Calculated properties

According to PET-OMat-S (machine-learned potential), CrCu3 [I4/mmm] has an average volume per atom of 12.6 A^3/atom. According to r²SCAN+U, Sr2LaMoO6 [C2/m] has an average volume per atom of 15.0 A^3/atom. At the r²SCAN level, Ru₂As₂TeSe [P1̄, No. 2] (at 6 GPa) shows an average volume per atom of 18.2 A^3/atom. At the r²SCAN level, ZrIrIn₅ [P4/mmm, No. 123] shows an average volume per atom of 21.8 A^3/atom. At the MACE-MPA-0 (machine-learned potential) level, Ti₂AuAg [Pmma, No. 51] shows an average volume per atom of 17.0 A^3/atom. According to PET-OMat-S (machine-learned potential), Co2Cu2NiAg [Cm] (2 + 2 superlattice) has an average volume per atom of 12.3 A^3/atom. According to GGA-PBEsol, BaYAgSe₃ [Cmcm, No. 63] (+2% biaxial strain in the (001) plane) has an average volume per atom of 26.7 A^3/atom. In experiments on unstrained BaYAgSe3 (Cmcm), the volume is 26.36 Å³/atom (diffraction). At the r²SCAN+rVV10 level, RbKSn₂O₃ [R3̄m, No. 166] shows an average volume per atom of 21.8 A^3/atom. According to PET-MAD-S 1.6 (machine-learned potential), NiAs-type AlAs [P6₃/mmc, No. 194] (+2.4% biaxial strain in the (0001) plane) has an average volume per atom of 18.8 A^3/atom. Experiment gives unstrained AlAs (F-43m) a volume of 22.67 Å³/atom (diffraction). At the GGA-PBEsol level, CaAgSb [Pnma, No. 62] (+1.5% biaxial strain in the (001) plane) shows an average volume per atom of 24.3 A^3/atom. Experimentally, unstrained CaAgSb (Pnma) has a volume of 24.75 Å³/atom (diffraction). According to PET-OMAD-S (machine-learned potential), Ag2ZnGeSe3Te [Cm] has an average volume per atom of 25.5 A^3/atom. According to GGA-PBEsol, WRh₂Cu [Fmmm, No. 69] (remark: doubtful: it relaxed to a cell whose proportions differ from the given one's by over 8%) has an average volume per atom of 13.5 A^3/atom. According to r²SCAN, AgBS₂O₈ [P4/ncc, No. 130] has an average volume per atom of 11.5 A^3/atom. According to r²SCAN+U, TiV2O7 [Pa-3] has an average volume per atom of 15.8 A^3/atom. At the r²SCAN level, Y2HfCo2 [Immm] shows an average volume per atom of 20.4 A^3/atom. At the r²SCAN level, Ir₄B [P2₁/m, No. 11] shows an average volume per atom of 13.1 A^3/atom. According to r²SCAN, Ce₃CuS₆ [Cmc2₁, No. 36] has an average volume per atom of 23.3 A^3/atom. At the r²SCAN level, Ca₂Cu₄GaSi₃ [P4̄m2, No. 115] shows an average volume per atom of 16.2 A^3/atom. At the r²SCAN+U level, Li₅Ni₇O₁₂ [C2, No. 5] shows an average volume per atom of 8.5 A^3/atom. According to GGA-PBEsol, Ru₂CuAl₃ [Cmmm, No. 65] (at 5 GPa) has an average volume per atom of 12.7 A^3/atom. According to rev-vdW-DF2, PdSiSe₃ [C2/m, No. 12] (+1% uniaxial strain along [100]) has an average volume per atom of 24.0 A^3/atom. According to r²SCAN, Ba₃Ru₂Sn₇ [Cmmm, No. 65] has an average volume per atom of 28.7 A^3/atom. At the HSE level, LaZnPO [R3̄m, No. 166] shows an average volume per atom of 18.5 A^3/atom. According to GGA-PBEsol, Ta₅Sn₃ [I4/mcm, No. 140] has an average volume per atom of 18.8 A^3/atom.